Computed values

Formula & Symmetry & System & Functional & Result & measured \\
\hline
rhombohedral Zr$_{3}$CN & R3m, no. 160 & - & r2SCAN+D3(BJ)-ATM & bulk resistivity × MFP, c direction 17.49 10⁻¹⁶ Ω m² & - \\
tetragonal TiRaO$_{3}$ & P4mm, no. 99 & - & r2SCANh & net magnetic moment μ 0.00 μB/atom & - \\
tetragonal Zn$_{2}$CdS$_{3}$ & I$\bar{4}$m2, no. 119 & - & GGA-PBEsol & minimum optical phonon frequency ω$_{min}$ at the Γ point (imaginary modes negative) 60.02 1/cm; average high-frequency dielectric constant 6.212; mean phonon thermal conductivity κ$_{ph}$ at a temperature of 300 K 13.11 W/m·K; κ$_{ph}$(300 K) perpendicular to the c axis 14.47 W/m·K; Tr(κ$_{L}$)/3 at 300 K with zero isotopic mass variance 14.00 W/m·K; polarization-averaged long-wavelength refractive index 2.492 & - \\
antifluorite sodium sulfide & - & -2% biaxial strain in the (001) plane & GW (G0W0 from PBEsol) & calculated bandgap 4.31 eV & - \\
Mn2FeTaO6 & R3 & - & r2SCAN+U & ρ$_{calc}$ 6.59 g/cc; E$_{hull}$ (compound itself excluded from the hull) 29 meV per atom & - \\
Zr2SnC MAX phase & P63/mmc & (10-11) surface & r2SCAN+rVV10 & surface energy per unit area 2.08 J m⁻² & - \\
orthorhombic CoKCsO$_{3}$ & Cmcm, no. 63 & - & r2SCAN+U & E$_{form}$ -1.33 eV atom⁻¹ & - \\
orthorhombic CoICl & I2$_{1}$2$_{1}$2$_{1}$, no. 24 & double counting: following, kelvin: 600 & PBEsol+DMFT at 600 K & magnetic-ion PDOS normalized to the total DOS at the poorer DMFT gap edge (0 when the gap is absent or determined by a wide band) 69 % & - \\
orthorhombic Rh$_{4}$SrNaB$_{4}$ & F222, no. 22 & - & r²SCAN & E$_{form}$ -0.52 eV atom⁻¹ & - \\
NaNiF4 & Cmc21 & - & HSE06 & E$_{form}$ -2.27 eV atom⁻¹ & - \\
ilmenite-type MnNiO$_{3}$ & R$\bar{3}$, no. 148 & - & r2SCAN+U & ρ$_{calc}$ 5.67 g/cc; E$_{hull}$ (compound itself excluded from the hull) -60 meV per atom & - \\
doped diamond (C) sample (dopant B, dopant density 10^20.38/cm³, growth temp. 1700 °C) & - & - & HSE (25% exact exchange, 33% in cubic BN) defect energies in mass action & log10 of the hole concentration in cm⁻³ 19.82; solute supersaturation Δμ 0.520 eV & - \\
trigonal Sc$_{3}$C$_{2}$Cl & P$\bar{3}$m1, no. 164 & - & r²SCAN & E$_{form}$ -1.20 eV atom⁻¹ & - \\
gamma-Fe2SiO4 & Fd-3m & - & PBE+U & net magnetic moment μ 0.00 μB/atom & - \\
La2AcCd & P4/mmm & - & r2SCAN+rVV10 & E$_{form}$ -0.12 eV atom⁻¹ & - \\
LiLuS2 & R-3m & - & a calculation of effective masses (r2SCAN on HSE06's structure, without spin-orbit coupling) & effective hole mass m$_{h}$* along the direction of smallest mass 0.42 m₀; effective hole mass m$_{h}$* along the direction of largest mass 2.18 m₀; vertical energy spacing from the valence band edge to the next band below 0.15 eV; minimum same-k energy spacing from the lowest conduction band to the next near the conduction band minimum in r²SCAN 2.84 eV; minimum VB1–VB2 splitting over states near the VBM 0.02 eV & - \\
SrTaAsO6 & P-6c2 & - & r²SCAN & ρ$_{calc}$ 5.98 g/cc; E$_{hull}$ (compound itself excluded from the hull) 72 meV per atom; cohesive energy of the solid 5.84 eV atom⁻¹ & - \\
tetragonal Ge$_{3}$Si & P$\bar{4}$m2, no. 115 & +3% uniaxial strain along [001] & SevenNet-l3i5 (machine-learned potential) & energy relative to the unstrained structure 4.793 meV per atom; uniaxial normal stress (compression negative) 2.280 GPa & - \\
tetragonal magnesium thioaluminate & I$\bar{4}$, no. 82 & - & DD-RSH-CAM & calculated difference between the lowest direct and fundamental band gaps (E$_{dir}$ − E$_{g}$) in DD-RSH-CAM 0.09 eV & - \\
Bi4SnSe7 & P-3m1 & - & r2SCAN+rVV10 & net magnetic moment μ 0.00 μB/atom & - \\
trigonal IrRu & P$\bar{3}$m1, no. 164 & - & MACE-MPA-0 (machine-learned potential) & E$_{form}$ -0.01 eV atom⁻¹ & - \\
cubic aluminum phosphide & - & +0.8% uniaxial strain along [001] & r2SCAN+D4 & CBM effective mass 0.32 m₀ & - \\
c-boron arsenide & - & - & HSE06@PBE & calculated lowest direct bandgap 4.092 eV & smallest direct gap 4.12 eV (zinc blende, 300 K, spectroscopic ellipsometry) \\
cubic Al$_{2}$RhLi & Fm$\bar{3}$m, no. 225 & - & r²SCAN & ρ$_{calc}$ 5.05 g/cc; cohesive energy of the solid 4.29 eV atom⁻¹; DOS(E$_{F}$) 0.35 per eV per atom & - \\
orthorhombic WCCl & Pmmn, no. 59 & - & r2SCAN+rVV10 & ρ$_{calc}$ 7.65 g/cc; E$_{hull}$ (compound itself excluded from the hull) 380 meV per atom; cohesive energy of the solid 6.00 eV atom⁻¹; DOS(E$_{F}$) 0.33 per eV per atom & - \\
tetragonal silver aluminate & I$\bar{4}$2d, no. 122 & - & r²SCAN & atomic volume 12.7 Å³ per atom & AgAlO2 (P63/mmc): volume 11.09 Å³/atom (diffraction) \\
GaAsBr & R-3m & - & r2SCAN+rVV10 & net magnetic moment μ 0.00 μB/atom & - \\
hexagonal ThGeH & P$\bar{6}$m2, no. 187 & - & GGA-PBE & ρ$_{calc}$ 8.66 g/cc; E$_{hull}$ (compound itself excluded from the hull) 123 meV per atom; cohesive energy of the solid 4.58 eV atom⁻¹; DOS(E$_{F}$) 0.87 per eV per atom & - \\
KO3Cl & - & (010) film, about 8 Å thick, with Se for the outermost O & HSE06@PBE & conduction band minimum below the vacuum level 2.95 eV & - \\
cubic BeTl$_{3}$F$_{5}$ & Fm$\bar{3}$m, no. 225 & - & HSE06 & calculated bandgap 4.50 eV & - \\
BaAg2ZrTe4 & Cmm2 & +2% uniaxial strain along [100] & GGA-PBE & atomic volume 35.7 Å³ per atom & - \\
trigonal rhodium aluminide & P3m1, no. 156 & - & r²SCAN & density of states within about 0.2 eV of the Fermi energy 0.643 states/eV per atom; average v$_{F}$ 5.126 10⁵ m/s; unscreened plasma energy averaged over polarisation directions 6.171 eV; basal-plane Drude plasma energy ħω_p 7.056 eV; unscreened plasma frequency along c 3.827 eV; orientationally averaged ρλ figure of merit 7.657 10⁻¹⁶ Ω m² & - \\